Calculated properties

Calculations on BaAuSF (space group P4/nmm) with DFT-PBEsol yield a conduction-band effective mass of 0.30 m_0. With DFT-r2SCAN, we obtain for cubic NSeTa (space group No. 198) a volume per atom of 15.2 Å^3/atom. With PBE+D3(BJ), we obtain for monoclinic hafnium tetrachloride (space group No. 13) (-1% uniaxial strain along [100]) a static dielectric constant of 5.7. Calculations on monoclinic KNaPd$_2$S$_4$ (space group No. 11) with r2SCAN+rVV10 yield an enthalpy of formation of -0.76 eV atom⁻¹. With DFT-r2SCAN, we obtain for tetragonal Al$_6$GaNb (space group No. 123) a net magnetic moment μ of 0.00 μB per atom. Calculations on cubic gallium(III) phosphide with RPBE+D3+SOC yield a conduction-band effective mass of 0.31 m_0. Experiment gives GaP (F-43m) an electron mass of 0.25 m_e (n-type, cyclotron mass, B along [100], pulsed-field cyclotron resonance). With DFT-r2SCAN, we obtain for zircon-type yttrium orthovanadate (element: Li) a max. Li insertion strain (fully filled) of 2.4 %, an average Li intercalation voltage of 1.31 V and a Li intercalation capacity of 127 mAh/g. With DFT-HSE06, we obtain for trigonal O$_6$Ta$_2$Yb (space group No. 162) a theoretical E$_g$ of 1.30 eV. Calculations on tetragonal As$_4$BaCu$_8$ (space group No. 87) with r2SCAN+rVV10 yield a ħω_p (max) of 4.45 eV and a ratio of the largest to the intermediate principal plasma frequency of 1.8. Calculations on rhombohedral HfLi$_8$O$_6$ (space group No. 148) with DFT-r2SCAN yield a theoretical smallest valence-to-conduction band gap at the same k-point of 6.075 eV. Calculations on tetragonal BiLaOS$_2$ (space group No. 129) with DFT-HSE06 yield a theoretical E$_g$ of 1.24 eV. Experiment gives it a band gap of 1.0 eV (tetragonal layered, CeOBiS2 type, powder, diffuse reflectance). Calculations on orthorhombic CoGeO$_4$ (space group No. 65) with DFT-r2SCAN yield a net magnetic moment μ of 0.17 μB per atom. Calculations on triclinic C$_4$O$_5$Zr (space group No. 1) with r2SCAN, of the electrons alone, at long wavelengths yield a Δn of 0.449 and an index of refraction of 1.955. With TASK, we obtain for orthorhombic NO$_4$PW (space group No. 36) an excess of the minimum direct energy gap over E$_g$ (DFT, TASK functional) of 0.00 eV. Calculations on rock salt magnesia (-1.6% uniaxial strain along [001]) with PBE+D3 yield a conduction-band effective mass of 0.36 m_0. Calculations on hexagonal BaHO$_{13}$P$_3$Pb$_4$ (space group No. 173) with DFT-r2SCAN yield an enthalpy of formation of -2.18 eV atom⁻¹. Calculations on Cu2Al (space group I4/mmm) with r2SCAN, for the best-conducting or the mean polarisation yield a lowest plasmon energy (best-conducting or mean polarization) of 16.23 eV. With r2SCAN+rVV10, we obtain for Li2AuBi (space group F-43m) a volume per atom of 18.9 Å^3/atom. In experiments on Li2AuBi (F-43m), the volume is 18.38 Å³/atom (diffraction). Calculations on a sheet of TiSnSe2Te2 (space group Pm) (2 layers) with r2SCAN+D3(BJ) yield an average nearest-neighbor distance of 2.664 angstrom, a thickness t measured between outermost atomic centres of 9.932 angstrom and a mean layer spacing of 6.522 angstrom. With r2SCAN+rVV10, we obtain for the (0001) surface plane of ilmenite-type potassium metaantimonate (atoms: as cut) a surface ionization energy (IE) calculated with a semilocal XC functional of 3.74 eV and a semilocal electron affinity χ = E$_{vac}$ − E$_C$ of 0.39 eV. With r2SCAN+rVV10, we obtain for orthorhombic BaO$_2$Pb (space group No. 57) a ρ of 7.41 g/cc, an energy above the convex hull of competing phases of -38 meV per atom and a cohesive energy E$_c$ of 4.89 eV atom⁻¹. Calculations on cubic Ga$_2$Li (space group No. 225) with DFT-PBEsol yield an enthalpy of formation of -0.01 eV atom⁻¹. Calculations on Na2O (space group Fm-3m) (-1% uniaxial strain along [001]) with DFT-PBE (remark: doubtful) yield a m$_h$* (harmonic average over directions) of 1.551 m_0. Calculations on tetragonal InNp$_2$Pd$_2$ (space group No. 127) with DFT-PBE yield a net magnetic moment μ of 0.00 μB per atom.